Computed values

Formula & Symmetry & Case & experiment & Functional & Remark & Volume [Å³/atom] \\
\hline
tetragonal HfTiMoAu & P4mm & - & - & DFT-r2SCAN & - & 17.5 \\
monoclinic LaGaSe3 & C2/m & - & - & r2SCAN+rVV10 & - & 26.3 \\
KAsF6 & R-3 & -3% uniaxial strain along [0001] & unstrained KAsF6 (R-3): volume = 14.17 Å³/atom (291 K, diffraction) & DFT-PBEsol & - & 14.4 \\
monoclinic LaYIr & C2/m & - & - & DFT-r2SCAN & - & 26.9 \\
rhombohedral Sr2SbCl & R-3m & - & - & DFT-r2SCAN & - & 34.8 \\
PdGeO4 & C2/m & - & - & r2SCAN+rVV10 & - & 11.0 \\
monoclinic MgCdHgTe3 & Cm & - & - & DFT (LDA) & - & 32.9 \\
Mg2Ni3Al9 & C2/c & - & - & DFT-r2SCAN & - & 14.9 \\
AgCuCl6 & R-3 & - & - & SevenNet-l3i5 (machine-learned potential) & doubtful: it relaxed to a cell whose proportions differ from the given one's by over 8% & 25.2 \\
trigonal Ta2Ti3VC3 & P3m1 & - & - & BEEF-vdW & - & 13.1 \\
rhombohedral CdAlAsSe & R3m & - & - & PET-MAD-S 1.6 (machine-learned potential) & - & 25.5 \\
hexagonal Sc2Co3Ga & P63/mmc & - & - & DFT-r2SCAN & - & 14.5 \\
trigonal CsY(SeO4)2 & P-3 & - & - & DFT-r2SCAN & - & 19.2 \\
tetragonal CuNi2F6 & P42/mnm & - & - & r2SCAN+U & - & 11.1 \\
CsNiAsO4 & R-3 & - & - & r2SCAN+U & - & 16.5 \\
rhombohedral In3Al2P2As3 & R3m & ε_biax = -0.5% in the (0001) plane & - & DFT-r2SCAN & - & 24.9 \\